First-principles data

trigonal MgEu2H6 (P-3m1, No. 164)
functional: DFT-r2SCAN
first-order pressure coefficient of the electronic gap: -16.7 meV/GPa
computed band gap volume deformation potential: 0.87 eV
computed aV (lowest direct gap): 2.61 eV
logarithmic volume derivative of the magnetic moment: 0.00
bulk modulus: 52.0 GPa

Rb2Ti6O13 (C2/m)
functional: DFT-r2SCAN
first-order pressure coefficient of the electronic gap: 20.1 meV/GPa
computed band gap volume deformation potential: -2.50 eV
computed aV (lowest direct gap): -2.34 eV
bulk modulus: 125 GPa

monoclinic IrSnCa2O6 (P21/c, No. 14)
functional: DFT-r2SCAN
first-order pressure coefficient of the electronic gap: -1.4 meV/GPa
computed band gap volume deformation potential: 0.24 eV
computed aV (lowest direct gap): 0.72 eV
logarithmic volume derivative of the magnetic moment: 0.28
bulk modulus: 176 GPa

MnPSe3 (C2/m)
functional: r2SCAN+rVV10
first-order pressure coefficient of the electronic gap: -128 meV/GPa
computed band gap volume deformation potential: 3.16 eV
computed aV (lowest direct gap): 2.40 eV
logarithmic volume derivative of the magnetic moment: 0.08
bulk modulus: 24.7 GPa
experiment: MnPSe3 (R-3): bulk modulus 35 GPa (powder, high-pressure XRD equation of state)

triclinic Ti3Mn5Ca5Sr3O24 (P1, No. 1)
functional: r2SCAN+U
first-order pressure coefficient of the electronic gap: 23.5 meV/GPa
computed band gap volume deformation potential: -4.41 eV
computed aV (lowest direct gap): -4.41 eV
logarithmic volume derivative of the magnetic moment: 0.54
bulk modulus: 188 GPa

monoclinic Mn2LiKSi4O12 (C2/m, No. 12)
functional: r2SCAN+U
first-order pressure coefficient of the electronic gap: -16.2 meV/GPa
computed band gap volume deformation potential: 0.94 eV
computed aV (lowest direct gap): 1.04 eV
logarithmic volume derivative of the magnetic moment: 0.07
bulk modulus: 57.8 GPa

triclinic Zr3PtSr4O12 (P-1, No. 2)
functional: DFT-r2SCAN
first-order pressure coefficient of the electronic gap: 22.6 meV/GPa
computed band gap volume deformation potential: -3.77 eV
computed aV (lowest direct gap): -3.81 eV
bulk modulus: 166 GPa

monoclinic Sr2LiSiO4F (P21/m, No. 11)
functional: DFT-r2SCAN
first-order pressure coefficient of the electronic gap: 75.6 meV/GPa
computed band gap volume deformation potential: -6.53 eV
computed aV (lowest direct gap): -6.95 eV
bulk modulus: 86.4 GPa

orthorhombic NbBiCa2O6 (Cmc21, No. 36)
functional: DFT-r2SCAN
first-order pressure coefficient of the electronic gap: -21.3 meV/GPa
computed band gap volume deformation potential: 1.20 eV
computed aV (lowest direct gap): 0.91 eV
bulk modulus: 56.4 GPa

orthorhombic palladium(IV) oxide (PdO2) (Cmce, No. 64)
functional: r2SCAN+rVV10
first-order pressure coefficient of the electronic gap: -19.3 meV/GPa
computed band gap volume deformation potential: 0.93 eV
computed aV (lowest direct gap): 2.14 eV
bulk modulus: 48.2 GPa

monoclinic CrAgSrSe3 (P21/m, No. 11)
functional: DFT-r2SCAN
first-order pressure coefficient of the electronic gap: 35.8 meV/GPa
computed band gap volume deformation potential: -1.89 eV
computed aV (lowest direct gap): -1.14 eV
logarithmic volume derivative of the magnetic moment: 0.35
bulk modulus: 52.8 GPa

triclinic triarsenic acid (H5As3O10) (P-1, No. 2)
functional: r2SCAN+rVV10
first-order pressure coefficient of the electronic gap: 41.5 meV/GPa
computed band gap volume deformation potential: -1.16 eV
computed aV (lowest direct gap): -1.13 eV
bulk modulus: 28.0 GPa

Cu2MnSnTe2Se2 (C2)
functional: r2SCAN+rVV10
first-order pressure coefficient of the electronic gap: 24.1 meV/GPa
computed band gap volume deformation potential: -1.37 eV
computed aV (lowest direct gap): -1.37 eV
logarithmic volume derivative of the magnetic moment: 0.13
bulk modulus: 56.7 GPa

orthorhombic LaRbSiS4 (Pnma, No. 62)
functional: r2SCAN+rVV10
first-order pressure coefficient of the electronic gap: -39.9 meV/GPa
computed band gap volume deformation potential: 1.05 eV
computed aV (lowest direct gap): 1.36 eV
bulk modulus: 26.3 GPa

monoclinic ScMn3Bi4O12 (C2, No. 5)
functional: r2SCAN+U
first-order pressure coefficient of the electronic gap: -40.7 meV/GPa
computed band gap volume deformation potential: 3.88 eV
computed aV (lowest direct gap): 3.43 eV
logarithmic volume derivative of the magnetic moment: 0.16
bulk modulus: 95.1 GPa

orthorhombic rubidium metavanadate (RbVO3) (Pbcm, No. 57)
functional: DFT-r2SCAN
first-order pressure coefficient of the electronic gap: 13.8 meV/GPa
computed band gap volume deformation potential: -0.39 eV
computed aV (lowest direct gap): -0.43 eV
bulk modulus: 28.2 GPa
experiment: bulk modulus 42.9 GPa (single crystal, isothermal, linear P-V fit, single-crystal XRD)

orthorhombic Nb2PrRbO7 (Imma, No. 74)
functional: DFT-r2SCAN
remark: 4f levels left out
first-order pressure coefficient of the electronic gap: 15.8 meV/GPa
computed band gap volume deformation potential: -1.24 eV
computed aV (lowest direct gap): -1.91 eV
bulk modulus: 78.4 GPa

tetragonal CaSr2BaSb2O (I4mm, No. 107)
functional: r2SCAN+rVV10
first-order pressure coefficient of the electronic gap: -52.7 meV/GPa
computed band gap volume deformation potential: 2.02 eV
computed aV (lowest direct gap): 2.02 eV
bulk modulus: 38.3 GPa

Ba2MnB6O12 (R-3)
functional: r2SCAN+U
first-order pressure coefficient of the electronic gap: 7.9 meV/GPa
computed band gap volume deformation potential: -0.47 eV
logarithmic volume derivative of the magnetic moment: 0.00
bulk modulus: 58.8 GPa

C16H12N2O (P1)
functional: r2SCAN+rVV10
first-order pressure coefficient of the electronic gap: -59.8 meV/GPa
computed band gap volume deformation potential: 0.61 eV
computed aV (lowest direct gap): 0.58 eV
bulk modulus: 10.2 GPa

orthorhombic AgTlTeO3 (Iba2, No. 45)
functional: r2SCAN+rVV10
first-order pressure coefficient of the electronic gap: -49.5 meV/GPa
computed band gap volume deformation potential: 1.58 eV
computed aV (lowest direct gap): 1.51 eV
bulk modulus: 32.0 GPa

olivine iron(III) phosphate
functional: r2SCAN+U
first-order pressure coefficient of the electronic gap: -14.1 meV/GPa
computed band gap volume deformation potential: 0.85 eV
logarithmic volume derivative of the magnetic moment: 0.04
bulk modulus: 60.3 GPa
experiment: FePO4 (P3121): bulk modulus 24.2 GPa (high-pressure neutron powder diffraction)

triclinic KPrS2O8 (P-1, No. 2)
functional: DFT-r2SCAN
remark: 4f levels left out
first-order pressure coefficient of the electronic gap: 61.5 meV/GPa
computed band gap volume deformation potential: -2.97 eV
computed aV (lowest direct gap): -2.84 eV
bulk modulus: 48.3 GPa

orthorhombic BeCdTe2 (Pmc21, No. 26)
functional: r2SCAN+rVV10
first-order pressure coefficient of the electronic gap: -37.2 meV/GPa
computed band gap volume deformation potential: 1.86 eV
bulk modulus: 49.9 GPa